{"compound": "niobium vanadium iridium boride (Nb₃V₅Ir₄B₈)", "space_group": "Pm", "method": "DFT (r2SCAN)", "plasma frequency [eV]": 3.30, "v_F,rms [×10⁵ m/s]": 3.02, "ρ_0λ product [×10⁻¹⁶ Ω m²]": 14.8, "minimum plasma energy ħω_p [eV]": 2.30, "ħω_p (max) [eV]": 3.94, "resistivity × MFP along the best axis [×10⁻¹⁶ Ω m²]": 10.5}
{"compound": "orthorhombic BiTi₈O₇(010) contact to hexagonal BaAgP(112̄0), coincidence cell 2", "method": "r2SCAN+rVV10 with HSE06 band edges", "remark": "this method failed a lab check: a barrier's change between two metals on one substrate", "n-SBH [eV]": 0.233, "p-SBH [eV]": 0.502}
{"compound": "Ti-Co-Ni compound Ti₆CoNi", "space_group": "I4/mmm", "method": "DFT (r2SCAN)", "mean atomic volume [Å³ per atom]": 15.2}
{"compound": "C₈H₁₂N₂O₅", "space_group": "P1̄", "method": "r2SCAN + SOC", "spin-splitting energy ΔE (VB) [meV]": 0.00, "coefficient α of the SOC-induced valence-band spin splitting [eV Å]": 0.00, "CB spin splitting [meV]": 0.00, "conduction-band spin-splitting constant α [eV Å]": 0.00}
{"compound": "Mo-Zn compound MoZn₇", "space_group": "Fm3̄m", "system": "holes", "method": "r2SCAN + SOC", "remark": "The undoped crystal's own electrons and holes change the coefficient by 10 μV/K or more up to 10²¹ per cm³ at 300 K, up to 10²¹ at 600 K and up to 10²¹ at 900 K, and the second set's often at heavier doping and lower temperature too. Those values hang on the overlap, and on giving electrons and holes the same relaxation time. HSE06 gives these bands no gap", "thermoelectric power at room temperature and a carrier density of 1e+18 cm⁻³ [μV/K]": 2, "thermoelectric power at room temperature and a carrier density of 1e+19 cm⁻³ [μV/K]": 2, "thermoelectric power at room temperature and a carrier density of 1e+20 cm⁻³ [μV/K]": 2, "thermoelectric power at room temperature and a carrier density of 1e+21 cm⁻³ [μV/K]": 2}
{"compound": "zinc borate phosphate", "space_group": "Cm", "method": "DFT (r2SCAN)", "wavenumber of the most intense infrared band [cm-1]": 1216, "integrated molar absorption coefficient of the strongest IR band [km/mol]": 1445, "total IR intensity [km/mol]": 8302, "wavenumber of the highest-lying longitudinal polar phonon [cm-1]": 1329}
{"compound": "C14 Laves phase Li₂Ca", "space_group": "P6₃/mmc", "method": "DFT (r2SCAN)", "ε″ (interband, 3 eV)": 0.72, "ε″ (interband, 5 eV)": 0.86}
{"compound": "barium neodymium zinc oxide (BaNd₂ZnO₅)", "space_group": "I4/mcm", "method": "hybrid DFT (HSE06)", "lattice parameter a [Å]": 6.762, "c-axis lattice parameter [Å]": 11.558, "lab value": "a = 6.763, c = 11.542 Å (300 K, neutron and synchrotron X-ray powder diffraction)"}
{"compound": "cubic diamond (carbon)", "system": "uniaxial strain ∥ [111]: +1.2%", "method": "DFT (LDA)", "static dielectric constant κ": 5.8, "lab value": "unstrained C (diamond, Fd-3m): static permittivity 5.5"}
{"compound": "lanthanum platinum aluminum germanide (LaPtAlGe)", "space_group": "Cmcm", "system": "uniaxial strain ∥ [010]: +1%", "method": "MACE-MPA-0 (machine-learned potential)", "E_strain [meV/atom]": 0.547, "uniaxial stress (tension positive) [GPa]": 0.818}
{"compound": "Sc-Fe-Co compound Sc₆Fe₂Co", "space_group": "Immm", "method": "DFT (r2SCAN)", "mean-field estimate of the ordering temperature [K]": 1070}
{"compound": "Mn-Ni-Cu compound Mn₃Ni₁₂Cu", "space_group": "P4/mmm", "method": "DFT (r2SCAN)", "mean atomic volume [Å³ per atom]": 11.0}
{"compound": "silver aluminum gallium telluride (Ag₄Al₃GaTe₈)", "space_group": "Cm", "method": "DFT (r2SCAN)", "density [g/cc]": 5.364, "avg. NN distance r_NN [Å]": 2.617, "lattice parameter a [Å]": 12.57, "lattice constant b [Å]": 8.862, "c-axis lattice parameter [Å]": 8.905, "lattice parameter β (conventional cell) [deg]": 90.12}
{"compound": "strontium calcium fluoride (SrCaF₄)", "space_group": "R3̄m", "method": "DFT (r2SCAN)", "average atomic basin volume of strontium from Bader analysis [Å³]": 15.9, "average atomic basin volume of calcium from Bader analysis [Å³]": 11.7, "average atomic basin volume of fluorine from Bader analysis [Å³]": 15.2}
{"compound": "La2Ir3RhGe4", "space_group": "P-4m2", "system": "neutral Rh-on-Ge antisite (site 1 of 3), 30-atom cell", "method": "hybrid DFT (HSE06)", "electronic DOS in a window of about ±0.4 eV centered on the Fermi energy [states/eV per atom]": 0.415}
{"compound": "copper gallium aluminum selenide (Cu₂GaAlSe₄)", "space_group": "I4̄2m", "system": "absolute temperature 600 K", "method": "DFT (r2SCAN)", "50% quantile of the κ_L-weighted phonon frequency distribution [cm-1]": 31, "90% quantile of the κ_L-weighted phonon frequency distribution [cm-1]": 81}
{"compound": "2H-vanadium disulfide", "space_group": "P6₃/mmc", "method": "PBEsol+SOC", "electronic DOS in a window of about ±0.2 eV centered on the Fermi energy [states/eV per atom]": 0.536, "max. atomic spin moment m_s [Bohr magnetons]": 0.723, "largest magnitude of the atomic orbital moment μ_L [Bohr magnetons]": 0.005}
{"compound": "Sr-Cu-Zn compound SrCu₄Zn₉", "space_group": "I4/mcm", "method": "DFT (r2SCAN)", "abs. cross section per particle volume (small sphere in water, 400–700 nm) [μm²/μm³]": 17, "abs. cross section per particle volume (small sphere in water, 700–1350 nm) [μm²/μm³]": 3.6}
{"compound": "thallium bismuth magnesium oxide (TlBiMg₂O₆)", "space_group": "R3", "method": "r2SCAN shifted to the HSE06 gap", "static refractive index n(0)": 2.22, "optical permittivity ε_opt": 4.93, "RI at 589 nm": 2.44, "birefringence Δn at long wavelengths": 0.094, "birefringence (λ = 589 nm)": 0.123, "threshold energy for direct absorption of 1 per micrometer [eV]": 2.22}
{"compound": "titanium tantalum indium carbide (Ti₄Ta₂In₃C₃)", "space_group": "C2/c", "method": "DFT (r2SCAN)", "electronic density of states N(E_F) with SO coupling [per eV per atom]": 0.43}
{"compound": "silver copper oxide (AgCuO₂)", "space_group": "C2/m", "method": "HSE06 + SOC", "intrinsic σ/τ at 600 K [×10¹⁸ per Ω m s]": 0.0088, "intrinsic σ/τ at 900 K [×10¹⁸ per Ω m s]": 0.22}
{"compound": "Zr₃Hf₂TiGe₂P", "space_group": "Amm2", "system": "Amm2 ordering, 67% unlike pairs", "method": "optPBE-vdW", "electronic DOS in a window of about ±0.4 eV centered on the Fermi energy [states/eV per atom]": 0.470}
{"compound": "AuNiSn", "space_group": "P-62m", "method": "DFT (r2SCAN)", "formation energy from the elements [eV per atom]": 0.09}
{"compound": "Nb-Ru compound Nb₈Ru", "space_group": "Fmmm", "system": "(100) surface", "method": "r2SCAN+rVV10", "surface energy γ [J/m2]": 2.64}
{"compound": "CdHCl", "space_group": "P2₁/c", "method": "DFT (r2SCAN)", "formation energy from the elements [eV per atom]": -0.65}
{"compound": "BeCd₃S₂Te₂", "space_group": "R3m", "method": "DFT (PBEsol)", "formation energy from the elements [eV per atom]": -0.49}
{"compound": "TlHgInBrCl₅", "space_group": "P1", "method": "DFT (PBEsol)", "static dielectric constant κ": 11.8}
{"compound": "alpha-tin(II) sulfide", "space_group": "Pnma", "method": "optB86b-vdW", "computed E_g^dir [eV]": 0.91, "lab value": "smallest direct gap 1.39 eV (alpha-SnS, orthorhombic Pnma, single crystal, 27 K, spectroscopic ellipsometry)"}
{"compound": "magnesium mercury telluride (Mg₂HgTe₃)", "space_group": "Cc", "system": "Te vacancy, at (0.37, 0.09, 0.12), Wyckoff 4a", "method": "r2SCAN+rVV10 with HSE06 band edges", "remark": "further charges may be stable", "(2+/0) transition level above the valence band [eV]": 0.82, "(2+/0) transition level below the conduction band [eV]": 1.25}
{"compound": "lanthanum copper gold germanide (LaCuAuGe₂)", "space_group": "I4̄m2", "method": "DFT (r2SCAN)", "density [g/cc]": 9.26}
{"compound": "TiMo3Si2C6", "space_group": "P3m1", "system": "+1.5% uniaxial strain along [0001]", "method": "r2SCAN+rVV10", "computed VBM–CBM gap [eV]": 0.00}
{"compound": "barium manganese tungsten oxide (BaMnWO₆)", "space_group": "P312", "system": "uniaxial strain ∥ [112̄0]: +1%", "method": "CHGNet 0.3.0 (machine-learned potential)", "wavenumber of the lowest-lying optical phonon at the Brillouin zone centre (negative if imaginary) [cm-1]": 69.52}